First-principles data

Formula & Symmetry & lab value & Functional & Result \\
\hline
BaLaON & Cc & - & r²SCAN+rVV10 & theoretical minimum direct energy gap 1.49 eV \\
Cs3PO3S & P213 & - & r2SCAN & theoretical minimum direct energy gap 4.44 eV \\
Tl2HgI4 & P2_1 & - & r2SCAN & theoretical minimum direct energy gap 2.33 eV \\
rhombohedral YOF & R-3m & band gap 7.2 eV (powder), density 5.23 g/cm³ (rhombohedral, powder, X-ray density, X-ray diffraction) & HSE06+D3 & theoretical minimum direct energy gap 6.69 eV; ρ 5.36 g cm⁻³; formation energy ΔEcp relative to the most competing phases -29 meV/atom \\